Task: estimate the r²SCAN result for K4 O12 Pu3 Tl1 (Fmmm, #69).
Answer: volume 17 Å³ per atom

Q: What does r²SCAN give for Hf5FeZn4 (P4/mmm)?
A: The volume is 17 Å³ per atom.

Task: estimate the mBEEF result for Hf2 Mo1 (P4/mmm, #123).
Answer: volume 19 Å³ per atom

Task: estimate the r2SCAN+rVV10 result for Li2CuAt3 (Cc).
Answer: volume 33 Å³ per atom

Q: What does Vashishta (force field) give for wurtzite InP (P63mc)?
A: The volume is 26 Å³ per atom.
When InP (F-43m) is measured, the volume is 25.03 Å³/atom (diffraction).

Task: estimate the MACE-MPA-0 (machine-learned potential) result for RhSn2 (Cmce).
Answer: volume 21 Å³ per atom
Experimentally, RhSn2 (I4/mcm) has a volume of 19.25 Å³/atom (diffraction).

Q: What does HSE give for Fe1 Hf2 Mn3 (R3̄m, #166) (+2% [0001] uniaxial strain) (remark: doubtful)?
A: The volume is 18 Å³ per atom.

Q: What does r²SCAN give for Cu1 Hf4 N2 S1 (P6̄m2, #187)?
A: The volume is 15 Å³ per atom.

Task: estimate the r2SCAN+rVV10 result for Cs2 I4 Sn1 (I4/mmm, #139).
Answer: volume 51 Å³ per atom

Task: estimate the DFT-LDA result for Sr4Te3S (Pm-3m) (+2% uniaxial strain along [001]).
Answer: volume 33 Å³ per atom

Task: estimate the MACE-MPA-0 (machine-learned potential) result for K2 Nb1 O6 Ta1 (P4/mmm, #123).
Answer: volume 13 Å³ per atom

Task: estimate the r²SCAN result for In3 Pd2 Tm3 (P6̄2m, #189).
Answer: volume 22 Å³ per atom